Calculated properties

Compound & Symmetry & System & expt. & Method & Result \\
\hline
zinc monosulfide & No. 160 & - & volume 19.85 Å³/atom (15-layer polytype, diffraction) & B3LYP & volume 20.8 Å³/atom \\
stannite Cu2CdSiTe4 & - & - & density 5.86 g/cm³ (stannite, 300 K, X-ray) & HSEsol & computed least direct gap 1.34 eV; computed band gap with spin-orbit coupling 1.10 eV; density 5.93 g/cm³; energy above competing phases -13 meV/atom \\
Cs2AgIrCl6 & P-3m1 & - & - & r2SCAN & lowest optical phonon at the zone centre (negative if imaginary) 40.32 cm⁻¹; mean electronic relative permittivity 3.034; long-wavelength refractive index (mean over directions) 1.742; birefringence (extraordinary less ordinary index) 0.085 \\
CuIn5S8 & C2 & at 600 K & - & r2SCAN & lattice thermal conductivity (a) 2.0 W/(m K); lattice thermal conductivity (b) 2.5 W/(m K); lattice thermal conductivity (c) 2.0 W/(m K) \\